Simulation summary

formula & symmetry & system & theory & remark & result & expt. \\
\hline
Ba8MgAu2 & C2/m & - & DFT (r2SCAN) & - & formation energy -0.26 eV/atom & - \\
Sr$_{5}$Mo$_{2}$N$_{7}$ & P$\bar{1}$ & n-type conduction & HSE06 + SOC & - & Seebeck coefficient at 600 K (doping 1e+18 per cm³) -697 μV/K; Seebeck coefficient at 600 K (doping 1e+19 per cm³) -498 μV/K; Seebeck coefficient at 600 K (doping 1e+20 per cm³) -302 μV/K; Seebeck coefficient at 600 K (doping 1e+21 per cm³) -118 μV/K & - \\
C9H21Cl2N3OPt & P-1 & - & r²SCAN+rVV10 & - & electrons per atom (filled shells, N 2p) 3.6; band centre from the valence band top (filled shells, N 2p) -6.28 eV; electrons per atom (filled shells, H 1s) 0.6; band centre from the valence band top (filled shells, H 1s) -5.78 eV; electrons per atom (filled shells, Pt 5d) 8.6; band centre from the valence band top (filled shells, Pt 5d) -1.64 eV & - \\
MgCd4Se5 & I-4 & - & hybrid DFT (HSE06) & - & theoretical smallest direct gap 1.918 eV; hole mass (harmonic mean over directions) 0.327 m_e & - \\
CdHgZn$_{2}$Se$_{4}$ & Pm & - & GW (G0W0@PBEsol) & - & theoretical band gap 1.02 eV & - \\
Zr$_{6}$InAl & Pm$\bar{3}$ & - & DFT (r2SCAN) & - & reflectance (450 nm) 62 %; reflectance (550 nm) 59 %; reflectance (633 nm) 62 %; reflectance (650 nm) 62 % & - \\
Zn$_{2}$SiS$_{4}$ & I$\bar{4}$2m & - & DFT (r2SCAN) & - & energy above hull 5 meV/atom; cohesive energy 3.66 eV/atom; density 3.29 g/cm³ & - \\
Sc$_{3}$Mg$_{4}$Ag & P4/mmm & - & DFT (r2SCAN) & - & states at the Fermi level 0.70 per eV per atom & - \\
AgCuIn$_{2}$Se$_{4}$ & I$\bar{4}$2m & - & r²SCAN+rVV10 & - & mean on site force constant (Ag) 54 N/m; mean on site force constant (Cu) 66 N/m; mean on site force constant (In) 130 N/m; mean on site force constant (Se) 126 N/m & - \\
MgZn2In2Se6 & P1 & -2% biaxial strain in the (100) plane & DFT (r2SCAN) & without LO-TO splitting & highest zone-center phonon 319 cm-1 & - \\
La4Ni3O10 & Cmce & - & hybrid DFT (HSE06) & - & sizes of the largest moments within atomic spheres (Ni) 1.44 μB & - \\
Rb3AcO3 & Imma & - & r²SCAN+rVV10 & - & electron mass (along c) 0.42 m_e; electron mass (along a) 0.50 m_e; electron mass (along b) 0.51 m_e & - \\
MnNi$_{6}$Sn & P$\bar{6}$m2 & - & DFT (r2SCAN) & - & magnetic moment 0.85 μB/atom & - \\
BeSnP$_{2}$ & I$\bar{4}$2d & n-type conduction & r²SCAN + SOC & - & Seebeck coefficient at 300 K (doping 1e+18 per cm³) -459 μV/K; Seebeck coefficient at 300 K (doping 1e+19 per cm³) -264 μV/K; Seebeck coefficient at 300 K (doping 1e+20 per cm³) -97 μV/K; Seebeck coefficient at 300 K (doping 1e+21 per cm³) -41 μV/K & - \\
loellingite FeAs$_{2}$(001)/cubic HfO$_{2}$(111) & - & - & r²SCAN+rVV10 & - & work of separation 1.03 J/m²; shortest distance across 1.85 Å; interface dipole 0.0917 eV & - \\
K$_{3}$NaBe$_{2}$H$_{8}$ & P$\bar{3}$m1 & - & DFT (r2SCAN) & - & quadrupole coupling size (Be) 0.296 MHz; highest NQR line (Be) 0.148 MHz & - \\
selenospinel CuRh$_{2}$Se$_{4}$ & - & - & DFT (r2SCAN) & - & plasma energy 2.0 eV; root mean square Fermi speed 0.18 ×10⁶ m/s; states of both spins at Fermi level 0.86 per eV per atom; electron phonon coupling lambda 0.83; transport electron phonon coupling 0.83; phonon energy below which half of the transport coupling lies 12 meV & electron–phonon coupling constant 0.64 (cubic spinel, ceramic, by McMillan's formula, specific heat and Tc) \\
ThRuAl & Pnma & - & DFT (r2SCAN) & - & states at Fermi level with spin-orbit coupling 0.52 per eV per atom & - \\
Zn2(SeO3)(SeO4) & P1 & (1-10) surface & DFT (r2SCAN) & - & surface energy 0.48 J/m2 & - \\
Hf4IrAg & P4/mmm & - & DFT (r2SCAN) & - & mean interband ε2 from 800 to 2500 nm 37 & - \\
Cu$_{2}$Mg(PO$_{4}$)$_{2}$ & C2 & - & r²SCAN+U & - & largest spin moment within a sphere 0.76 μB & - \\
MgNi$_{3}$Al$_{2}$ & P4/mmm & - & DFT (r2SCAN) & - & colour CIELAB (L*) 72; colour CIELAB (a*) 6; colour CIELAB (b*) -4; colour CIELAB (C*) 7 & - \\
ScRh6Si4 & P-6m2 & - & DFT (r2SCAN) & - & unscreened plasma energy of free electrons 3.23 eV; least unscreened plasma energy over polarisations 2.98 eV; lowest plasmon 19.30 eV; sunlight absorbed by an opaque piece 45 %; daylight through a 10 nm film 24 %; width of hyperbolic range 0.00 eV & - \\
HfTiRh2 & P4/mmm & - & DFT (r2SCAN) & - & plasma frequency 4.68 eV; rms Fermi velocity 3.85 ×10⁵ m/s; resistivity times mean free path 9.75 ×10⁻¹⁶ Ω m²; lowest plasma frequency 4.50 eV; highest plasma frequency 5.03 eV; resistivity times mean free path along best axis 7.79 ×10⁻¹⁶ Ω m² & - \\
GaSiO$_{3}$ & P$\bar{3}$1m & - & ensemble Monte Carlo (on r²SCAN's valleys corrected by HSE06) & - & mean velocity of electrons over their first 50 nm at 100 kV/cm 1.07 10⁷ cm/s; drift velocity of electrons at 100 kV/cm 1.13 10⁷ cm/s & - \\
GaAs2 & Pa-3 & - & hybrid DFT (HSE06) & doubtful & density of states within about 0.4 eV of the Fermi level 0.357 states/eV per atom & - \\
K$_{4}$Si$_{23}$ & Pm$\bar{3}$n & - & DFT (r2SCAN) & - & shear modulus 60.0 GPa; Young's modulus 144 GPa; Poisson ratio 0.20; density 2.44 g/cm³; hydrostatic bulk modulus 80.4 GPa; universal anisotropy index 0.05 & density 2.39 g/cm³ (single crystal, directly measured, not X-ray density), bulk modulus 86 GPa (clathrate, 298 K, XRD) \\
holmium gallium garnet (Ho$_{3}$Ga$_{5}$O$_{12}$) & - & - & DFT (r2SCAN) & - & bulk over shear modulus 1.97; longitudinal sound speed 6.37 km/s; transverse sound speed 3.50 km/s; mean sound speed 3.90 km/s; Debye temperature 516 K; minimum lattice thermal conductivity 1.5 W/(m K) & - \\
RbNaSb2O4 & C2 & - & DFT (r2SCAN) & - & formation energy -1.60 eV/atom & - \\
Ti3NbN5 & Cmcm & - & DFT (r2SCAN) & - & volume 10.4 Å³/atom & - \\
Sb$_{16}$Se$_{21}$S$_{3}$ & P$\bar{1}$ & Mn-for-Sb substitution & r²SCAN+rVV10, against HSE06's band edges & - & defect's donor level, below the conduction-band bottom 1.29 eV; defect's acceptor level, above the valence-band top 0.44 eV; defect's deepest level, from the nearer band edge 0.44 eV & - \\
Sc$_{3}$PtZn$_{3}$Si$_{2}$ & P$\bar{6}$2m & (10$\bar{1}$0) face, slab thickness = 11.3 Å & DFT (r2SCAN) & - & density of states within about 0.2 eV of the Fermi level 0.368 states/eV per atom & - \\